{"compound": "tetragonal SmCu2Ge2", "space_group": "I4/mmm", "method": "r2SCAN", "energy above hull [meV/atom]": 0.0, "states at Fermi level [per eV per atom]": 0.24, "unenhanced Sommerfeld coefficient [mJ/(mol K²)]": 2.80, "density [g/cm³]": 8.22}
{"compound": "monoclinic P2S7", "space_group": "P2_1/c", "method": "r²SCAN+rVV10", "isochoric heat capacity (50 K) [J/(mol K)]": 52.2, "isochoric heat capacity (100 K) [J/(mol K)]": 100.8, "isochoric heat capacity (200 K) [J/(mol K)]": 158.4, "isochoric heat capacity (298 K) [J/(mol K)]": 186.3, "isochoric heat capacity (600 K) [J/(mol K)]": 213.3, "isochoric heat capacity (1000 K) [J/(mol K)]": 220.5}
{"compound": "orthorhombic NbSn2", "space_group": "Fddd", "method": "r2SCAN", "vibrational entropy (50 K) [J/(mol K)]": 18.0, "vibrational entropy (100 K) [J/(mol K)]": 48.3, "vibrational entropy (200 K) [J/(mol K)]": 92.1, "vibrational entropy (298 K) [J/(mol K)]": 120.3, "vibrational entropy (600 K) [J/(mol K)]": 171.6, "vibrational entropy (1000 K) [J/(mol K)]": 209.4}
{"compound": "tetragonal Co2RhIr9", "space_group": "P4/mmm", "method": "r2SCAN", "energy above hull [meV/atom]": 35, "cohesive energy [eV/atom]": 6.56, "states at Fermi level [per eV per atom]": 0.91, "unenhanced Sommerfeld coefficient [mJ/(mol K²)]": 25.7, "density [g/cm³]": 19.67, "formation energy with spin-orbit coupling [eV/atom]": 0.014}
{"compound": "orthorhombic SrLaZn4", "space_group": "Imm2", "method": "r2SCAN", "energy above hull [meV/atom]": 6, "cohesive energy [eV/atom]": 2.25, "states at Fermi level [per eV per atom]": 0.83, "unenhanced Sommerfeld coefficient [mJ/(mol K²)]": 11.70, "density [g/cm³]": 5.89}
{"compound": "Sr2Cu3O5", "space_group": "Cmmm", "method": "PBEsol+DMFT", "electronic heat capacity coefficient γ [mJ/(mol K²)]": 10.32}
{"compound": "B20 RhGe", "space_group": "P2_13", "experiment": "Sommerfeld coefficient = 2.9 mJ/(mol K²) (from 4 to 7 K, from the heat capacity, on a polycrystal)", "method": "PBEsol+DMFT", "electronic heat capacity coefficient γ [mJ/(mol K²)]": 0.828}
{"compound": "tetragonal HfB2O5", "space_group": "P4/nbm", "method": "harmonic phonons in HSE06 (as a correction to r²SCAN's)", "vibrational entropy at 298 K by HSE06 [J/(mol K)]": 105.6, "harmonic heat capacity at 298 K by HSE06 [J/(mol K)]": 117.6, "ratio of the lowest phonon gap's upper edge to its lower (1 if there is no gap) by HSE06": 1.03, "highest phonon at Γ without the LO shift by HSE06 [cm⁻¹]": 1487, "most imaginary phonon (negative, or 0 if there is none) by HSE06 [cm⁻¹]": 0, "lowest optical phonon at Γ (negative if imaginary) by HSE06 [cm⁻¹]": 126}